DFT results

With r2SCAN, we obtain for Au incorporated on the Sn sublattice (Au_Sn) (site 2 of 2) in PbSn2O3 (lead tin oxide) (P2_1/m) (sublattice concentration 1/8) an electronic density of states near the Fermi level (within about 0.4 eV) of 0.099 states/eV per atom.
Calculations on CsSbO3 (P2_1/m) with r2SCAN yield a mass per unit volume of 4.93 g/cm^3, a formation energy with respect to competing phases of 47 meV atom⁻¹ and an E_coh per atom of 4.01 eV atom⁻¹.
Calculations on LiYb2MgSn2 intermetallic (P-6m2) with r2SCAN yield a magnetic moment per atom of 0.00 Bohr magnetons per atom.
Calculations on LuPtP (lutetium platinum phosphide) (P-6m2) with r2SCAN yield a fraction of incident solar radiation absorbed by a flat surface of 52 %, a LSPR quality factor −ε′/ε″ (λ = 633 nm) of 0.00, a reflectance at 633 nm of 46 %, a T_vis (daylight, 10 nm thick film) of 35 % and a difference in reflectivity between polarization directions at a wavelength of 633 nm of 15 points.
Calculations on rock-salt CsH with PET-OMAD-S (machine-learned potential) yield a cell volume per atom of 30.6 Å^3/atom. As measured, CsH (Fm-3m) has a volume of 32.40 Å³/atom (diffraction).
Calculations on TiMoAl2 intermetallic (I4/mmm) with PET-OMat-S (machine-learned potential) yield a min. optical phonon freq. at Γ (imag. as negative) of 200.2 1/cm.
Calculations on In2AlAs3 (indium aluminum arsenide) (P-3m1) with PET-OMAD-S (machine-learned potential) yield a min. optical phonon freq. at Γ (imag. as negative) of 62.66 1/cm.
With PBEsol, we obtain for HfNbSi (hafnium niobium silicide) (P3m1) a bulk modulus B_0 of 135 GPa.
With r2SCAN, we obtain for D022 NbPd3 (I4/mmm) (+3.6% shear strain between [001] and [110]) an electronic density of states near the Fermi level (within about 0.2 eV) of 0.450 states/eV per atom, a mean magnitude of the group velocity on the Fermi surface of 4.764 10⁵ m/s, an E_strain of 6.981 meV atom⁻¹ and a σ_shear of 4.072 GPa.
Calculations on CaBiO2Cl (P21/m) with HSE06 yield a cell volume per atom of 20.0 Å^3/atom.
With HSE06, we obtain for Na3BF6 (I-4) a theoretical E_g^dir of 8.16 eV.
With r2SCAN+U, we obtain for LaTiO3 (lanthanum titanium oxide) (R-3c) a theoretical E_g^dir of 1.57 eV. Experiment gives LaTiO3 (Pnma) a band gap of 0.2 eV (300 K, optical conductivity).
Calculations on LaGaO3 (lanthanum gallium oxide) (P4/mbm) with r2SCAN yield a mass per unit volume of 7.26 g/cm^3, a formation energy with respect to competing phases of 23 meV atom⁻¹ and an E_coh per atom of 6.00 eV atom⁻¹. As measured, LaGaO3 (perovskite, Pnma) has a density of 7.208 g/cm³ (from unit-cell volume).
With PBEsol, quasi-harmonic to first order, we obtain for AgZnIn4 intermetallic (I422) an α_L (directional mean, 300 K, PBEsol) of 26.4 ppm/°C, a mode-averaged Grüneisen parameter at room temperature calculated with the PBEsol functional of 2.33 and a PBEsol thermal pressure coefficient at room temperature of 4.43 MPa/K.
Calculations on rock-salt TiC (Fm-3m) with PBEsol yield a bulk modulus B_0 of 267 GPa. Experiment gives it a bulk modulus of 242.2 GPa (rock-salt).
Calculations on LuNiGa4 intermetallic (Cmcm) (wavelength: 633, thickness: 10) with PBEsol yield a minimum plasma frequency over polarization directions of 3.61 eV, a plasma frequency anisotropy ω_p,mid/ω_p,max along the principal axes of 0.85, a reflectance at 633 nm of 64 %, a LSPR quality factor −ε′/ε″ (λ = 633 nm) of 0.12, a lightness in CIE L*a*b* colour space of 84 and a CIELAB red–green component of 0.00.
Calculations on Li3Ag2FeCl8 (lithium silver iron chloride) (C2/m) with r2SCAN+U yield a cell volume per atom of 20.6 Å^3/atom.
Calculations on ordered Cs0.25K0.75F (I-43m) with HSE06 with spin-orbit coupling yield a theoretical E_g of 7.65 eV.
With VASP (PBEsol), we obtain for the 4H polytype of SiC containing 10^18.8 Al dopant atoms/cm³ after growth at 1950 °C in a 10^−1 bar hydrogen ambient with anion share 1 (remark: hydrogen from H2 or its compound with the anion, whichever gives it the lower chemical potential) a log₁₀(p/cm⁻³) of 18.08, a log₁₀(compensating charge density/cm⁻³) of 14.22 and a chemical-potential supersaturation of -1.21 eV.
With r2SCAN, we obtain for Ca13Mg8Te7O42 (R3) a lowest Γ-point optical vibrational wavenumber of 32 1/cm, a maximum phonon frequency ω_max at Γ (with NAC) of 786 1/cm and an average frequency of the IR-active modes of 84 1/cm.
With HSE06, we obtain for TlY2Cl7 (Cmmm) a theoretical E_g of 5.10 eV.
With scattering in proportion to the density of states in r2SCAN with spin-orbit coupling, we obtain for CaCl2-type PtO2 (temperature: 600, doping: 21) an n-type Seebeck coefficient S (n = 10²¹ cm⁻³, T = 600 K, τ⁻¹ ∝ DOS) of -217 uV/K and a thermopower at 600 K for hole doping of 10²¹ cm⁻³ in the DOS scattering model of 171 uV/K.
Calculations on SbAsF8 (P1) with HSE06 yield a theoretical E_g^dir of 6.07 eV.
Calculations on Cs2Si2S5 (C2) with HSE06 yield a theoretical E_g of 4.21 eV.
With r2SCAN, we obtain for Sr2Mn2CuSb4 (strontium manganese copper antimonide) (P4mm) a maximum local magnetic moment of 4.13 μB, a magnetization of 0.00 T, an abs(P(E_F)) of 0.0 % and a ferromagnetic stabilization energy relative to the lowest competing magnetic order of -219 meV per magnetic atom.
With HSE06, of the electrons alone, at long wavelengths, we obtain for CdBiO2Br (Cmcm) a birefringence Δn of 0.126 and a refractive index (RI) of 2.180.
With r2SCAN, we obtain for V2Mo2O11 (C2) an ε_∞ of 5.54.
Calculations on ordered K0.5Na0.5BeF3 (P1) (gap: HSE06, wavelength: 589, thickness: 500) with an independent-particle absorption spectrum (r2SCAN+rVV10, shifted to HSE06's gap) yield a theoretical absorption onset relative to the band gap of 0.36 eV, a spread in the absorption edge across light polarizations of 0.33 eV, an abs. coeff. (589 nm) of 0.00 per μm, a theoretical maximum solar cell efficiency for a film 500 nm thick of 0.0 %, a n(589 nm) of 1.32 and a Δn at 589 nm of 0.002.
With PBE, we obtain for HoPdSb (P63mc) (remark: 4f levels left out) a theoretical E_g of 0.00 eV.
With r2SCAN+rVV10, we obtain for Zr2RhIrBi2 intermetallic (I-42d) an E_f of -0.81 eV atom⁻¹.
Calculations on ordered Hf0.75Zr0.25N (P-6m2) with PET-OMAD-S (machine-learned potential) yield a C44 of 139.4 GPa, a ν_H of 0.242, a longitudinal wave speed c_L in a polycrystal of 5.974 km s⁻¹, a shear sound speed (polycrystalline) of 3.487 km s⁻¹ and a θ_D from elastic constants of 511.0 K.
Calculations on K2SnSe3 (potassium tin selenide) (C2/m) with HSE06 yield a theoretical E_g^dir of 2.46 eV.